Calculated properties

compound & symmetry & system & experimental value & functional & average volume per atom [Å³ per atom] \\
\hline
PdPt$_{4}$ & C2/m, no. 12 & - & - & EAM (force field) & 15 \\
La$_{3}$Nb$_{2}$Ge$_{2}$ & I4/mmm, no. 139 & - & - & r²SCAN & 26 \\
LuN2 & Fm-3m & - & - & r²SCAN & 13 \\
H$_{4}$B$_{2}$O$_{4}$ & P2$_{1}$/c, no. 14 & - & volume = 8.98 Å³/atom (273 K, diffraction) & PBE0 & 11 \\
Mg$_{2}$CdZnS$_{4}$ & P3m1, no. 156 & P3m1 site ordering, fraction of unlike pairs = 10% & - & HSE06 & 23 \\
BiMnAlO$_{5}$ & Pbam, no. 55 & - & - & r2SCAN+U & 11 \\
NaLuPoTe & P3m1, no. 156 & superlattice with a 3 + 3 repeat & - & r²SCAN & 32 \\
LiMnO$_{2}$ & P2/c, no. 13 & - & LiMnO2 (Pmmn): volume = 9.23 Å³/atom (diffraction) & r2SCANh & 9 \\
HfZnSi$_{2}$ & C2/m, no. 12 & - & - & r²SCAN & 16 \\
Cu$_{2}$SiS$_{3}$ & Cmc2$_{1}$, no. 36 & - & - & PBEsol & 17 \\
MnGaSi & I4/mmm & -2% biaxial strain in the (001) plane & - & SG4 & 13 \\
K$_{2}$Cd$_{2}$F$_{7}$ & Cmmm, no. 65 & - & - & r²SCAN & 16 \\